First-principles data

r2SCAN predicts that NaCr5S8 in Cm has a ΔE_hull of 12 meV/atom, a cohesive energy of 4.11 eV atom⁻¹ and a calculated density of 3.47 g/cc. SevenNet-0 (machine-learned potential) predicts that CoRuBa₂O₆ in Fm3̄m, no. 225 has a lowest optical phonon frequency at Γ (imaginary shown as negative) of 43.09 1/cm. r2SCAN predicts that IrTa₂B₂ in Immm, no. 71 has a lightness in the CIE L*a*b* color space of 79, a CIE 1976 a* coordinate of -1, a CIELAB b* (+ yellow, − blue) of 5 and a chroma (C*_ab) of 5. r²SCAN+rVV10 with HSE06 band edges gives interstitial H in rock-salt PbTe in Fm-3m a zero-phonon line for electron capture in charge state 0 of 0.79 eV and a lattice relaxation energy for electron capture by the 0 charge state of 0.88 eV. r2SCAN predicts that Pt₃CaB in P6̄m2, no. 187 has a volume per atom of 15.5 A^3/atom. r²SCAN+U+rVV10 shifted to the HSE06 gap predicts that CsYFeCl6 in C2 has a refractive index at 25° from [001] at a wavelength of 589 nm of 1.68, a refractive index n along [010] at λ = 589 nm of 1.69 and a refractive index n at 26° from [100] (λ = 589 nm) of 1.69. HSE06 gives the complex formed by N on the O site and Ti on the Hf site in baddeleyite-type hafnium dioxide an E_bind (positive = bound) for Fermi energy at mid-gap of 0.17 eV, an E_bind (positive = bound) for Fermi energy at the conduction band edge of -0.64 eV and an E_bind (positive = bound) for neutral defects of 0.31 eV. HSE06 gives Se on Si's site in amorphous Si3N4 (mean over sites) (remark: this method missed its lab check in oxides; a learned potential made the glass; only 3 of 6 sites gave a value) a 0 → -1 charge transition level above the valence band top, atoms fixed in the relaxed structure of charge state 0 of 3.62 eV and a 0 → -1 charge transition level below the conduction band bottom, atoms fixed in the relaxed structure of charge state 0 of 0.46 eV. rVV10 predicts that carbon bisulfide in P4₂/mnm, no. 136 (remark: without LO-TO splitting) has an ω_max(Γ) of 1478 1/cm. Experimentally, CS2 (Cmce) has a highest zone-centre phonon of 1530 cm⁻¹ (ATR infrared). r2SCAN gives ordered Hg₀.₂Mg₀.₈S₀.₂Te₀.₈ in R3m, no. 160 a volume per atom of 31.8 A^3/atom. r2SCAN gives Ag₅Y in F4̄3m, no. 216 (remark: metallic, and in good metals electrons carry most of the heat) a ratio of bulk to shear moduli (K/G) of 3.21, a longitudinal elastic wave velocity (v_l) of 3.85 km s⁻¹, a speed of sound (transverse waves) of 1.81 km s⁻¹, a mean sound velocity v_m of 2.03 km s⁻¹, a θ_Debye of 225 K and a minimum lattice thermal conductivity of 0.57 W/m·K. r2SCAN gives In₃AuPt₄Ba₂ in P4̄m2, no. 115 a small-sphere absorption in water over the 400–700 nm range of 24 μm²/μm³ and a small-sphere absorption in water over the 700–1350 nm range of 6.2 μm²/μm³. r2SCAN gives Au₂Nb₃Ti₃ in R32, no. 155 a shear modulus G of 84.8 GPa, a Young's modulus of 219 GPa, a Poisson ratio of 0.29, a calculated density of 9.93 g/cc, a bulk modulus of 175 GPa and an elastic anisotropy (universal index) of 0.28. r2SCAN predicts that AlMgCa₆ in I4/mmm, no. 139 (remark: metallic, and in good metals electrons carry most of the heat) has a ratio of bulk to shear moduli (K/G) of 1.55, a longitudinal elastic wave velocity (v_l) of 5.00 km s⁻¹, a speed of sound (transverse waves) of 2.94 km s⁻¹, a mean sound velocity v_m of 3.26 km s⁻¹, a θ_Debye of 295 K and a minimum lattice thermal conductivity of 0.56 W/m·K. PET-OMat-S+D3(BJ) (machine-learned potential) gives CdMgSSe in R3m (-0.75% biaxial strain in the (0001) plane) a volume per atom of 25.2 A^3/atom. r2SCAN predicts that SnAuPdNi in F4̄3m, no. 216 has a R at λ = 450 nm of 48 %, a R at λ = 550 nm of 50 %, a R at λ = 633 nm of 48 % and a R at λ = 650 nm of 48 %. PBEsol predicts that Ni₅Fe₄ in I4/mmm, no. 139 has a lowest optical phonon frequency at Γ (imaginary shown as negative) of 156.8 1/cm. r2SCAN predicts that OsNi₃La₂Si₄ in P4̄m2, no. 115 has a Re(ε) at 633 nm of 2.1 and an imaginary part of the dielectric function at 633 nm of 17. r2SCAN gives PtFe₄Hf₅ in P4/mmm, no. 123 a K_0 of 160 GPa. r2SCAN gives GePN₃ in P2₁, no. 4 (T = 300 K) a phononic part of the thermal conductivity for heat flow along the crystallographic a axis of 55 W/m·K, a lattice contribution to the b-axis thermal conductivity of 64 W/m·K and a κ_L,c of 52 W/m·K. r2SCAN gives Ni₆Y₂La in P6/mmm, no. 191 a worst-axis resistivity scaling figure of merit ρ_0 × λ of 27.6 ×10⁻¹⁶ Ω m². PBEsol predicts that a neutral Ga-on-As antisite defect in CuPt-ordered GaP₀.₅As₀.₅ in R3m, no. 160 (28-atom host supercell, chemical potentials taken from the elemental phases) has a formation energy E_f of 2.14 eV. r2SCAN predicts that ZnPbLi₂O₄ in P2/m, no. 10 has a ΔE_hull of 45 meV/atom, a cohesive energy of 3.90 eV atom⁻¹, a calculated density of 6.89 g/cc and a formation enthalpy with spin-orbit coupling of -1.522 eV atom⁻¹. r²SCAN+rVV10 with HSE06 band edges predicts that the MoC (112̄0) [P6̄m2]/AgAlTe₂ (101) [I4̄2d] interface (remark: this method failed a lab check: a barrier's change between two metals on one substrate) has a Schottky barrier to the conduction band of 1.20 eV and a Schottky barrier to the valence band of 0.767 eV.